First-principles data

At the r2SCAN level, AuPS4 (C2/m, #12) shows a formation energy of -0.20 eV/atom.
At the r2SCAN+U level, RaPaUO6 (P4/nmm, #129) (remark: the magnetic order is undecided) shows a net magnetic moment μ of 0.11 μ_B/atom.
According to RPBE, Pt3Ir (P-6m2, #187) has a cell volume per atom of 15.7 A^3/atom.
At the spin-polarised G₀W₀@r2SCAN (with PBEsol+U's spin-orbit coupling added) level, tavorite lithium iron fluorosulfate (start: r²SCAN) shows a spin–orbit-corrected G₀W₀(r²SCAN) bandgap of 4.89 eV, a CBM exchange splitting Δ_ex (G₀W₀/r²SCAN + SOC) of 0.00 eV and an E(lowest empty d) − E_CBM (G₀W₀/r²SCAN + SOC) of 0.00 eV.
According to r2SCAN+D4, BiAl2Te2 (P-3m1, #164) has a formation energy of -0.33 eV/atom.
According to PBEsol, nickel bismuthide (P63/mmc, #194) (keeping the NiSb lattice) has a net magnetic moment μ of 0.00 μ_B/atom.
At the PBE level, a sheet of Pt4S4Te3Se (remark: doubtful) shows an electron affinity of 3.87 eV.
Measurements on HfN (Fm-3m) find a density of 14 g/cm³ (theoretical density) and a cohesive energy of 8.04 eV per atom. At the r2SCAN level, hafnium nitride (P63/mmc, #194) shows a ρ_calc of 13.55 g cm⁻³, a cohesive energy of the solid of 7.34 eV/atom and a total DOS at the Fermi energy of 0.167 per eV per atom.
When YAl2 (Fd-3m) is measured, the density is 3.933 g/cm³ (X-ray density). At the PBE level, cubic Laves phase yttrium dialuminide shows a ρ_calc of 3.88 g cm⁻³, a decomposition energy ΔE_d (compound minus competing phases) of -76 meV/atom, a cohesive energy of the solid of 4.22 eV/atom and a total DOS at the Fermi energy of 0.68 per eV per atom.
At the HSE06 level, ScAlN2 (R-3m, #166) shows a calculated energy gap of 1.92 eV.
At the r2SCAN level, Ba2TaMoO6 (P63/mmc, #194) shows a net magnetic moment μ of 0.00 μ_B/atom.
At the HSE06 level, sodium monouranate (Cmmm, #65) shows a calculated smallest valence-to-conduction band separation at the same k-point of 4.01 eV.
According to RPBE, tetra-auricupride (AuCu) (+1.5% isotropic strain within the (001) plane) has an average DOS within approximately ±0.2 eV of the Fermi level of 0.264 states/eV per atom and an average band velocity magnitude at E_F of 13.75 10⁵ m/s.
At the PBE+D3(BJ) level, MoSeTe (P-6m2) shows an a of 3.384 Å, a c of 13.21 Å, a ρ_calc of 7.672 g cm⁻³, an average distance from each atom to its closest neighbor of 2.625 Å, a shortest Se–X distance (X in the first shell) of 2.551 Å and a first-shell Se bond distance (max.) of 2.551 Å.
At the r2SCAN+rVV10 level, yttrium iodide (P63/mcm, #193) shows a calculated smallest valence-to-conduction band separation at the same k-point of 2.06 eV.
According to r2SCAN, LiScS2 (R-3m, #166) has a static relative permittivity of 19.1.
Experiment gives RhPb2 (I4/mcm) a volume of 21.64 Å³/atom (diffraction). According to r2SCAN, RhPb2 (Fddd) has a cell volume per atom of 22.5 A^3/atom.
Experiment gives BaTiO3 (Pm-3m) a band gap of 3.41 eV (thermal gap from high-temperature equilibrium conductivity (above 600 C), conductivity minimum vs PO2). According to LDA, barium titanate (Pm-3m, #221) has a calculated max. energy gap near E_F of 1.792 eV and a calculated occupied-unoccupied gap of 1.792 eV.
According to PBEsol, at 300 K with vibrations, V3P (Pm-3n, #223) has a V(300 K) from PBEsol including phonons of 12.03 A^3/atom.
According to PBEsol, NaMgZn3P3 (R3m, #160) has a net magnetic moment μ of 0.00 μ_B/atom.
In experiments on CaY2Se4 (Yb3Se4 type), the density is 4.47 g/cm³ (X-ray). At the r2SCAN+rVV10 level, CaY2Se4 (P2/m, #10) shows a ρ_calc of 4.53 g cm⁻³, a decomposition energy ΔE_d (compound minus competing phases) of 17 meV/atom and a cohesive energy of the solid of 5.32 eV/atom.
According to MACE-MPA-0 (machine-learned potential), HfNbGeO6 (Imm2, #44) has a lowest zone-centre optic mode frequency (negative when imaginary) of -221.0 cm^-1.
At the a learned potential, quasi-harmonic to first order, on a structure that the potential relaxed and DFT didn't level, BaAu4Ge12 (Im-3) shows an orientationally averaged coefficient of linear thermal expansion α at room temperature from a machine-learned interatomic potential of 10.8 ppm/°C, a MLIP-predicted mean CLTE, 300 K to 1000 K of 11.2 ppm/°C, a MLIP-predicted mode-averaged Gruneisen parameter at room temperature of 1.58, a constant-volume temperature derivative of pressure at room temperature from a machine-learned force field of 3.12 MPa/K, an a-axis CTE at room temperature (MLIP) of 10.8 ppm/°C and a b-axis CTE at room temperature (ML potential) of 10.8 ppm/°C.
According to PBEsol, CaPd2Si2 (I4/mmm) has a lowest zone-centre optic mode frequency (negative when imaginary) of 115.2 cm^-1.
At the DD-r2SCANH with spin-orbit coupling level, Pb2Y2O7 (Fd-3m, #227) shows a calculated energy gap of 2.88 eV.
According to PBEsol, rock-salt LaS (Fm-3m) (-1.6% biaxial strain in the (001) plane) (remark: without LO-TO splitting) has a maximum zone-center phonon frequency (no LO-TO splitting) of 291 cm^-1.
At the r2SCAN level, magnesium-doped 4H-SiC with a doping concentration of 10^19.3 cm⁻³, grown at 1950 °C, an anion share of 1 and a hydrogen pressure of 10^−1 bar (remark: hydrogen from H2 or its compound with the anion, whichever gives it the lower chemical potential) shows an acceptor ionisation energy of 0.268 eV and a thermodynamic supersaturation of 1.12 eV.
As measured, BaS (Fm-3m) has a volume of 32.58 Å³/atom (diffraction). At the r2SCAN level, rock salt barium sulfide (Fm-3m, #225) shows a cell volume per atom of 33.1 A^3/atom.
At the HSE06 level, CuI3 (Cm) shows a calculated smallest valence-to-conduction band separation at the same k-point of 1.41 eV.
At the a calculation of effective masses (r2SCAN on HSE06+D3's structure, without spin-orbit coupling) level, CdInGaS4 (R3m, #160) shows an average effective mass of holes of 1.90 m0, an electron effective mass for density of states calculations of 0.20 m0, an electron effective mass in the lightest direction of 0.18 m0, a m*_e along the heaviest axis of 0.29 m0, a vertical energy gap from the conduction band edge to the next band up of 1.00 eV and a hole density-of-states effective mass of 9.29 m0.
At the PBE level, BaCu2Se2 (I4/mmm, #139) (-1.5% isotropic strain within the (001) plane) (remark: doubtful) shows a m_h* (harmonic average over directions) of 0.251 m0.
At the PET-OMAD-S (machine-learned potential) level, LaLiSi (P63/mmc, #194) (remark: without LO-TO splitting) shows a maximum zone-center phonon frequency (no LO-TO splitting) of 407 cm^-1.